BiGe4Te5 [Immm] / r2SCAN meta-GGA / transport spin polarization (negative if minority spins dominate) 0.00 % / lowest Drude plasma frequency in any crystal direction 3.67 eV / free-carrier plasma frequency along the direction where it is highest 4.68 eV / electron mean free path–resistivity product λρ_0 23.9 10⁻¹⁶ Ω m² / resistivity–mean free path product along the most favorable axis 20.1 10⁻¹⁶ Ω m² / ρλ along the worst axis 26.6 10⁻¹⁶ Ω m²
tetragonal lithium mercury zirconium fluoride Li$_2$HgZrF$_8$ [I$\bar{4}$, tetragonal] / HSE06 hybrid DFT / theoretical band gap 6.12 eV
Cd8Te7S [F-43m] / HSE06 hybrid DFT / atomic volume 33.9 Å³ per atom
monoclinic rubidium telluride Rb$_2$Te$_5$ [C2/m, monoclinic] / r2SCAN meta-GGA / atomic volume 40.3 Å³ per atom
hexagonal scandium silver aluminum silicide Sc$_3$AgAl$_3$Si$_2$ [P$\bar{6}$2m, hexagonal] / r2SCAN meta-GGA / average Bader charge of Sc 1.48 e / average Bader charge of Ag -2.63 e / average Bader charge of Al 1.11 e / average Bader charge of Si -2.57 e
tetragonal ordered BeTe$_{0.75}$Se$_{0.25}$ [P$\bar{4}$m2, tetragonal], at 300 kelvin / r2SCAN meta-GGA / phonon frequency below which 50% of the heat is carried for a grain size of 100 nm 93 cm⁻¹ / phonon frequency below which 90% of the heat is carried for a grain size of 100 nm 141 cm⁻¹
tetragonal iridium palladium arsenide IrPdAs [P4/nmm, tetragonal] / r2SCAN meta-GGA / N(E$_F$) including spin-orbit coupling 0.14 per eV per atom
monoclinic C$_5$H$_6$FN$_3$O$_3$ [P2$_1$/m, monoclinic] / r²SCAN+rVV10 / elastic constant C$_{46}$ 0.0 GPa
F$\bar{4}$3m GaN(100)/I4/mmm Ca$_4$P$_2$O(001) junction / r²SCAN+rVV10 with HSE06 band edges / ΔE$_v$ (film relative to the substrate) -1.20 eV / ΔE$_c$ (film relative to the substrate) -0.24 eV
monoclinic CuBF$_4$ [P2$_1$/c, monoclinic] / r2SCAN meta-GGA / ratio of bulk modulus to shear modulus 1.76 / v$_l$ 2.98 km/s / transverse sound velocity 1.69 km/s / average sound velocity 1.88 km/s / Debye temp. 246 K / theoretical minimum κ$_L$ 0.68 W/(m K)
orthorhombic Ca$_2$GeO$_4$ [Pnma, orthorhombic] / r2SCAN meta-GGA / pressure shift rate of the highest-frequency vibrational mode 6.2 cm-1/GPa / Grüneisen parameter of the highest-frequency mode 0.76 / minimum Grüneisen coefficient of vibrational modes with wavenumbers of at least 50 cm-1 -1.3 / K$_0$ 92 GPa
tetragonal calcium nickel phosphide CaNi$_2$P$_4$ [I4/mmm, tetragonal] / r2SCAN meta-GGA / elastic constant C$_{11}$ 220 GPa / elastic constant C$_{12}$ 62.2 GPa / elastic constant C$_{13}$ 80.4 GPa / elastic constant C$_{33}$ 162 GPa / elastic constant C$_{44}$ 39.9 GPa / elastic constant C$_{66}$ 47.8 GPa
monoclinic ZrAsSe [C2/m, monoclinic] / HSE06 hybrid DFT / theoretical band gap 0.00 eV
monoclinic Ba$_6$S$_5$Te [C2/m, monoclinic], [001], [010] shear strain component = +2.25% / r2SCAN meta-GGA / minimum optical phonon frequency ω$_{min}$ at the Γ point (imaginary modes negative) 61.42 cm⁻¹ / orientationally averaged electronic relative permittivity ε$_r$,∞ 4.576 / static refractive index n(0) averaged over directions 2.139
rhombohedral ordered Ga$_{0.5}$Al$_{0.5}$Bi [R3m, rhombohedral] / r²SCAN+rVV10 / average vibrational frequency of the gallium atoms 152 cm⁻¹ / average vibrational frequency of the aluminum atoms 261 cm⁻¹ / average vibrational frequency of the bismuth atoms 83 cm⁻¹
tetragonal silver zinc vanadium oxide AgZnVO$_4$ [I$\bar{4}$, tetragonal], silicon at the vanadium position (Si$_{V}$) / r²SCAN with HSE06 band edges (remark: further charges may be stable) / trap level E$_t$ − E$_v$ (0/-1) 1.41 eV / trap depth E$_c$ − E$_t$ (0/-1) 2.35 eV
CdTe [Pm-3n] / r²SCAN+rVV10 / bulk modulus B 33 GPa [experiment: CdTe (zincblende, F-43m): bulk modulus = 42 GPa]
monoclinic palladium bromide PdBr$_2$ [C2/c, monoclinic], holes / r²SCAN+SOC (remark: The undoped crystal's own electrons and holes change the coefficient by 10 μV/K or more up to 10¹⁸ per cm³ at 600 K and up to 10¹⁹ at 900 K, and the second set's often at heavier doping and lower temperature too. Those values, of which some even have their sign reversed, hang on the gap, and on giving electrons and holes the same relaxation time. r2SCAN usually makes a gap too narrow. HSE06 gives these bands a gap of 1.84 eV) / Seebeck coefficient at 300 K and a carrier concentration of 1e+18 cm⁻³ 582 μV/K / Seebeck coefficient at 300 K and a carrier concentration of 1e+19 cm⁻³ 385 μV/K / Seebeck coefficient at 300 K and a carrier concentration of 1e+20 cm⁻³ 202 μV/K / Seebeck coefficient at 300 K and a carrier concentration of 1e+21 cm⁻³ 92 μV/K
monoclinic scandium titanium phosphide Sc$_2$TiP$_3$ [C2/m, monoclinic] / r2SCAN meta-GGA (remark: metallic, and in good metals electrons carry most of the heat) / ratio of bulk modulus to shear modulus 1.50 / v$_l$ 7.73 km/s / transverse sound velocity 4.59 km/s / average sound velocity 5.09 km/s / Debye temp. 583 K / theoretical minimum κ$_L$ 1.4 W/(m K)
Sr2FeCrAsO3 [P4/nmm] / r2SCAN meta-GGA / specific heat c$_v$ at 298 K 0.420 J g⁻¹ K⁻¹
tetragonal Al$_{32}$Si$_{16}$Te$_{15}$Se [P$\bar{4}$, tetragonal] / HSEsol / heat of formation -0.20 eV per atom
LaCu4Sb3 [P4/mmm] / r2SCAN meta-GGA / plasma frequency ω$_p$ 2.86 eV / root mean square (RMS) electron velocity on the Fermi surface 5.89 ×10⁵ m/s / electrical resistivity times electron MFP 38.2 ×10⁻¹⁶ Ω m² / lowest plasma frequency ω$_p$ 2.81 eV / largest principal value of ω$_p$ 2.88 eV / resistivity scaling figure of merit ρλ for the best axis 37.9 ×10⁻¹⁶ Ω m²
hexagonal TaSi$_2$, +2% uniaxial strain parallel to [11$\bar{2}$0] / r2SCAN meta-GGA / atomic volume 14.6 Å³ per atom [experiment: unstrained TaSi2 (P6422): volume = 14.47 Å³/atom (diffraction)]
tetragonal lanthanum nickel silver arsenide La$_2$Ni$_3$AgAs$_4$ [P$\bar{4}$m2, tetragonal] / r2SCAN meta-GGA / density of electronic states at ε$_F$ 0.38 per eV per atom